DFT results

Experimentally, WO3 (P4/nmm) has a volume of 13.83 Å³/atom (diffraction). Calculations on WO3 (tungsten trioxide) (space group #14) with r2SCAN yield a V/N of 13 Å³/atom.

Calculations on ZnW2S7 (space group C2) with HSE06 yield a calculated band gap of 1.8 eV.

With RPBE, we obtain for Ir3Si (space group #140) (compare: mixture) an electronic band gap from the Hammer–Hansen–Nørskov (RPBE) functional of 0.00 eV.

Calculations on SnGeO4 (space group Cmmm) with PBEsol yield a calculated direct band gap of 0.919 eV.

Measurements on GeTe (distorted rock salt, R3m) find a band gap of 0.6 eV. Calculations on GeTe (germanium telluride) (space group #44) (start: r²SCAN) with GW (G₀W₀@r2SCAN) yield a calculated band gap of 0.7 eV.

Calculations on CuInTe2 (copper indium telluride) (space group #122) (under 6 GPa pressure) with PBEsol yield a lowest optical-branch frequency at the BZ center (negative for an imaginary mode) of 31.28 cm-1.

With r2SCAN, we obtain for RhScTe (space group #216) an E_f of -1.2 eV atom⁻¹.

Calculations on Heusler Pd2MnSb (space group Fm-3m) with r2SCAN yield a mass per unit volume of 9.69 g cm⁻³, an energy above the convex hull of competing phases of 40 meV atom⁻¹, a cohesive energy of 3.94 eV atom⁻¹ and a N(E_F) of 0.32 per eV per atom.

With LDA, we obtain for Mn2HfTiO6 (space group R3) (-0.5% biaxial strain in the (0001) plane) a maximum atom-resolved spin moment of 4.011 Bohr magnetons, an E_strain of 0.518 meV atom⁻¹ and a half-trace of the in-plane stress tensor (compression negative) of -1.347 GPa.

Calculations on Au2HfZn (space group #225) with PBEsol (remark: without LO-TO splitting) yield a highest optical phonon frequency at Γ of 130 cm-1.

In the lab, BiSI (Pnma) shows a smallest direct gap of 1.63 eV (room-temperature photoluminescence peak) and a density of 6.87 g/cm³ (298 K, X-ray). Calculations on BiSI (space group P3m1) with HSE06+D3 yield a calculated smallest direct gap of 2.53 eV, a mass per unit volume of 6.63 g cm⁻³ and an energy above the convex hull of competing phases of 62 meV atom⁻¹.

With r2SCAN, we obtain for CNZr2 (space group #123) a mass per unit volume of 6.89 g cm⁻³, a cohesive energy of 7.47 eV atom⁻¹ and a N(E_F) of 0.24 per eV per atom.

Calculations on Ag3Bi2Rb3 (space group #187) with PET-OMAD-S (machine-learned potential) yield an elastic stiffness c11 of -45.28 GPa, an elastic stiffness c12 of 108.4 GPa, an elastic stiffness c13 of 9.95 GPa, an elastic stiffness c33 of 17.09 GPa and an elastic stiffness c44 of -5.01 GPa.

Experimentally, AlCu (C2/m) has a resistivity of 8.7 μΩ cm (295 K) and a resistivity of 11.4 μΩ cm. With r2SCAN, we obtain for AlCu (space group #194) a phonon-limited in-plane resistivity ρ_ab at 300 K of 8.395 uOhm cm, a phonon resistivity ρ_ph parallel to c at T = 300 K of 6.756 uOhm cm, a λ of 0.261 and an electron mean free path (EMFP) at 300 K of 19.58 nm.

Calculations on H5Na2Pt (space group #123) with r2SCAN yield a r2SCAN logarithmically averaged phonon energy ħω_log of 66.5 meV and a λ⟨ω²⟩ (r2SCAN) of 2684 meV².

Calculations on AuMgPt (space group #65) (pH: 7) with a Pourbaix diagram (r2SCAN, with tabulated energies of ions and oxides) yield a thermodynamic driving force for aqueous decomposition at pH 7 and a potential of 0 V of 0.80 eV atom⁻¹, a dissolved plus gaseous atom fraction on an O- and H-free basis (pH = 7, E = 0 V) of 33 % and a PBR based on oxygen-containing solid products (pH 7, 0 V) of 0.0.